Simulation summary

1. Li2PtAl2 (R-3m): r2SCAN meta-GGA mean Bader basin volume (Li) 3.4 Å³, mean Bader basin volume (Pt) 40.0 Å³, mean Bader basin volume (Al) 12.4 Å³
2. c-boron nitride: r2SCAN meta-GGA static dielectric constant 6.9 [observed: static permittivity = 7.1 (300 K, infrared reflectivity)]
3. C14H12Br2O6Zn (C2/c): r2SCAN+rVV10 electron mass (along b) 1.6 m_e, electron mass (along a) 6.8 m_e
4. C8H18N4O6 (P21/c, no. 14), at 1 GPa: r2SCAN+rVV10 calculated smallest direct gap 4.006 eV
5. HgSe (P42/mnm): r2SCAN+D4 net magnetic moment 0.00 μB per atom
6. scandium copper carbide (Sc2CuC2) (C2/m, no. 12), -3% uniaxial strain along [001], other dimensions held: GGA-PBEsol density of states within about 0.2 eV of the Fermi level 0.435 states/eV per atom, energy relative to the unstrained cell 6.286 meV/atom, uniaxial stress, positive in tension -5.158 GPa
7. Ag3GeP7 (P21/m): r2SCAN meta-GGA electrons per atom (filled shells, P 3p) 3.5, band centre from the valence band top (filled shells, P 3p) -4.61 eV
8. strontium rhenium oxide (Sr7Re4O19) (C2/m, no. 12): HSE06 hybrid DFT calculated least direct gap 1.18 eV
9. I222 Ag2BaSnSe4(010) on F-43m InAs(111)A: r2SCAN+rVV10 with HSE06 band edges valence offset (film less substrate) 0.73 eV, conduction offset (film less substrate) 1.31 eV
10. CsSb4O6Cl (P6/mmm, no. 191): r2SCAN+rVV10 hole mass (in the ab plane) 12 m_e, hole mass (along c) 0.85 m_e
11. lanthanum iron cobalt carbide (LaFeCoC2) (I-4m2, no. 119): r2SCAN meta-GGA states at the Fermi level 0.38 per eV per atom
12. Sc3Al3P2O6 (C2/m, no. 12): DSH calculated band gap 2.59 eV
13. scandium hafnium antimonide (Sc3Hf2Sb3) (P63/mcm, no. 193): r2SCAN meta-GGA elongation of the equilibrium shape 1, flatness of the equilibrium shape 1.01, share of the equilibrium shape on its main form of face 37.9 %, mean surface energy of the equilibrium shape 1.27 J/m², formation energy of a 5 nm particle -0.596 eV per atom, sphericity of the equilibrium shape 0.96
14. BaAg2GeSe2S2 (C2, no. 5): r2SCAN+rVV10 shifted to the HSE06 gap calculated onset above band gap 1.26 eV, onset of direct absorption at 10 per μm 3.19 eV, direct absorption at 589 nm 0.32 per μm, efficiency of an ideal solar cell 0.5 μm thick by direct absorption 9.7 %
15. potassium cerium uranium telluride (K3Ce3UTe8) (R-3m, no. 166): r2SCAN+rVV10 volume 39.6 Å³ per atom
16. Y-Ni-Cd compound YNi4Cd (F-43m, no. 216), -1% biaxial strain in the (001) plane: PBEsol+DMFT largest lasting moment of a d shell in the paramagnet 0.124 μB, largest instantaneous moment of a d shell 0.997 μB, mass enhancement of the quasiparticles 1.620